{"formula": "2H-SnS2", "sg": "P-3m1", "experimental value": "formation enthalpy -154 kJ/mol (298 K)", "xc": "PBEsol", "heat of formation [eV/atom]": -0.42}
{"formula": "Y3NiSi3", "sg": "C2/m", "xc": "r2SCAN", "heat of formation [eV/atom]": -0.90}
{"formula": "Ti8C5", "sg": "R-3m", "xc": "r2SCAN", "heat of formation [eV/atom]": -0.85}
{"formula": "CScZr", "sg": "P2_1/c", "xc": "r2SCAN", "heat of formation [eV/atom]": -0.64}
{"formula": "TiNbB4", "sg": "P6/mmm", "xc": "r2SCAN", "heat of formation [eV/atom]": -0.96}
{"formula": "AsO2Tl", "sg": "Cc", "xc": "r²SCAN+rVV10", "heat of formation [eV/atom]": -1.17}
{"formula": "NaMn6(P3O10)(P2O7)2", "sg": "P21/m", "xc": "r²SCAN+U", "heat of formation [eV/atom]": -2.47}
{"formula": "Sc4RuIrCuCd", "sg": "P4/mmm", "xc": "r²SCAN+rVV10", "heat of formation [eV/atom]": -0.58}
{"formula": "LaNZn", "sg": "P4_2/mmc", "xc": "BEEF-vdW", "heat of formation [eV/atom]": -0.52}
{"formula": "TaTi2W3", "sg": "P3m1", "xc": "HSE06", "remark": "doubtful: it includes the strain energy of another functional's geometry", "heat of formation [eV/atom]": -0.03}
{"formula": "BCu3Mg", "sg": "Pm-3m", "xc": "RPA@r²SCAN", "heat of formation [eV/atom]": 0.08}
{"formula": "In2N21P12", "sg": "C2/m", "xc": "r2SCAN", "heat of formation [eV/atom]": -0.46}
{"formula": "BaNiSn2", "sg": "R-3m", "xc": "HSE06", "heat of formation [eV/atom]": -0.52}
{"formula": "Al2NiTi", "sg": "P4/mmm", "xc": "r2SCAN", "heat of formation [eV/atom]": -0.58}
{"formula": "Ba3MoO9Y2", "sg": "C2/c", "xc": "r2SCAN", "heat of formation [eV/atom]": -3.19}
{"formula": "O9Pb3TiZr2", "sg": "Cm", "xc": "r2SCAN", "heat of formation [eV/atom]": -2.65}
{"formula": "BaCdSn2Te4", "sg": "P2/m", "xc": "PET-OMAD-S (machine-learned potential)", "heat of formation [eV/atom]": -0.57}
{"formula": "SrCu3Hf4O12", "sg": "Im-3", "xc": "r²SCAN+U", "heat of formation [eV/atom]": -2.89}
{"formula": "AgCsSe2Zn", "sg": "Cmme", "xc": "MACE-MPA-0 (machine-learned potential)", "heat of formation [eV/atom]": -0.74}
{"formula": "MnSi2Zr2", "sg": "C2/m", "xc": "PBEsol", "heat of formation [eV/atom]": -0.85}
{"formula": "Nb6Ta2Ti", "sg": "P-31m", "xc": "SevenNet-0 (machine-learned potential)", "heat of formation [eV/atom]": -0.01}
{"formula": "chalcopyrite CuInS2", "sg": "I-42d", "experimental value": "formation enthalpy -222 kJ/mol (from 902 to 1,110 K, by Knudsen-cell mass spectrometry)", "xc": "r2SCAN", "heat of formation [eV/atom]": -0.65}
{"formula": "CaLaZn", "sg": "I4mm", "xc": "r²SCAN+SOC", "heat of formation [eV/atom]": -0.19}
{"formula": "Ga5In2P7", "sg": "R3m", "xc": "AM05", "remark": "doubtful: it includes the strain energy of another functional's geometry", "heat of formation [eV/atom]": -0.32}